zircon (ZrSiO4), inner-shell 2p3/2 electrons of Si atoms by HSE06 → binding energy from the valence band top 98.18 eV
MgZn5CdS7 (Cm) by GW (G0W0@r2SCAN) → calculated band gap 3.36 eV
MgFeO3 (R-3) by r2SCAN+U → mean phonon frequency (Mg) 314 cm-1, mean phonon frequency (Fe) 294 cm-1, mean phonon frequency (O) 432 cm-1
CuAuSe3S (P21/m) by HSE06 → calculated least direct gap 1.20 eV, calculated band gap with spin-orbit coupling 0.62 eV, calculated least direct gap with spin-orbit coupling 1.22 eV
InTeS (Cmcm), pressure: 1.5 GPa by HSE06 → lowest optical phonon at the zone centre (negative if imaginary) -54.68 cm⁻¹
Ti3Mo2Ga (P4/mmm) by r²SCAN → elastic constant (C11) 236 GPa, elastic constant (C12) 128 GPa, elastic constant (C13) 111 GPa, elastic constant (C33) 238 GPa, elastic constant (C44) 19.8 GPa, elastic constant (C66) 56.7 GPa
YScO3 (P63cm), positive charge carriers (holes) by HSE06+SOC → Seebeck coefficient at 300 K (doping 1e+18 per cm³) 623 μV/K, Seebeck coefficient at 300 K (doping 1e+19 per cm³) 427 μV/K, Seebeck coefficient at 300 K (doping 1e+20 per cm³) 251 μV/K, Seebeck coefficient at 300 K (doping 1e+21 per cm³) 132 μV/K
BaRuNiAs2 (I-4m2) by SevenNet-0 (machine-learned potential) (remark: doubtful: it relaxed to a cell whose proportions differ from the given one's by over 8%) → elastic constant C44 19.02 GPa, Poisson's ratio (Hill average) 0.364, longitudinal speed of sound in a polycrystal 3.678 km/s, transverse speed of sound in a polycrystal 1.703 km/s, elastic Debye temperature 207.0 K
LiSbTe2 (P-3m1) by HSE06 → calculated least direct gap 1.21 eV, calculated band gap with spin-orbit coupling 0.73 eV
SrAgI3Br3 (P1) by GGA-PBEsol → energy of formation -0.97 eV/atom
La3CrWO6S3 (P63/m) by r²SCAN → largest spin moment within a sphere 2.54 μB, mean spin splitting in the top 1 eV of filled states 0.005 eV, mean spin splitting in the bottom 1 eV of empty states 0.013 eV, best other order less best altermagnet 0.0 meV per magnetic atom
La4GeSbSe2 (P2/m) by r2SCAN+rVV10 → states at the Fermi level per eV per atom of its element (La 5d) 0.42, states at the Fermi level per eV per atom of its element (La 4f) 0.065, states at the Fermi level per eV per atom of its element (Ge 4s) 0.001, states at the Fermi level per eV per atom of its element (Ge 4p) 0.12, states at the Fermi level per eV per atom of its element (Sb 5s) 0.001, states at the Fermi level per eV per atom of its element (Sb 5p) 0.074
Pt2Ag6Au (C2/m) by r²SCAN → volume 16.7 Å³/atom
CaMn2As2 (P-3m1), calculated at 300 K by r²SCAN → frequency below which heat is carried in 100 nm grains (50%) 83 cm-1, frequency below which heat is carried in 100 nm grains (90%) 167 cm-1
C11H11F3N2O4S (P-1) by r2SCAN+rVV10 shifted to the HSE06 gap → onset of direct absorption at 1 per μm 3.85 eV, calculated onset above band gap 0.01 eV, onset of direct absorption at 10 per μm 3.89 eV, direct absorption at 589 nm 0.00 per μm, efficiency of an ideal solar cell 0.5 μm thick by direct absorption 0.2 %
clinopyroxene MgGeO3 (C2/c), iron on the magnesium site, at (0, 0.09, 0.25) on a 4e lattice site by r2SCAN with HSE06 band edges → zero phonon line (hole capture at charge 0) 2.94 eV, relaxation energy (hole capture at charge 0) 0.77 eV, mean phonon energy (hole capture at charge 0) 81 meV, lower bound on the Huang Rhys factor (hole capture at charge 0) 9.4, classical barrier to nonradiative capture (hole capture at charge 0) 1.54 eV, emission peak if radiative (hole capture at charge 0) 2.18 eV
Bi2TeI (R-3m), positive charge carriers (holes) by r2SCAN+SOC (remark: The undoped crystal's own electrons and holes change the coefficient by 10 μV/K or more up to 10²⁰ per cm³ at 300 K, up to 10²⁰ at 600 K and up to 10²¹ at 900 K, and the second set's often at heavier doping and lower temperature too. Those values, of which some even have their sign reversed, hang on the overlap, and on giving electrons and holes the same relaxation time. r2SCAN can close a real gap. HSE06 gives these bands no gap) → Seebeck coefficient at 300 K (doping 1e+18 per cm³) -7 μV/K, Seebeck coefficient at 300 K (doping 1e+20 per cm³) 57 μV/K, Seebeck coefficient at 300 K (doping 1e+21 per cm³) 10 μV/K
Ba2Mn3O8 (C2/m) by r2SCAN+U → mean Bader basin volume (Ba) 24.7 Å³, mean Bader basin volume (Mn) 7.0 Å³, mean Bader basin volume (O) 13.3 Å³
cubic CdS(110)/chalcopyrite CuAlTe2(110) heterostructure, fit 4 by HSE06 (remark: this method missed its lab check) → valence offset (film less substrate) -1.42 eV, conduction offset (film less substrate) -1.42 eV
Ta(110)/BaO(110) interface by r2SCAN+rVV10 (remark: this method failed a lab check: a work of adhesion's change between two substrates) → work of separation 1.90 J/m², work of adhesion (at most twice the metal's surface energy) 1.90 J/m², contact angle 110 degrees
byströmite (MgSb2O6) by DD-r2SCANH with spin-orbit coupling → calculated band gap 4.49 eV; vs expt.: optical gap 4.3 eV (powder, optical)
Rb4PI (R-3m) by HSE06 → lowest optical phonon at the zone centre (negative if imaginary) 33.90 cm⁻¹
LaZr5Al4 (P4/mmm) by GGA-PBEsol (remark: without LO-TO splitting) → top optical phonon 299 cm-1
Rb3Cu2Cl7 (Ccce), calculated at 300 K by r2SCAN+rVV10 → lattice thermal conductivity within one 100 nm grain (a) 0.59 W/(m K), lattice thermal conductivity within one 100 nm grain (b) 0.44 W/(m K), lattice thermal conductivity within one 100 nm grain (c) 0.58 W/(m K)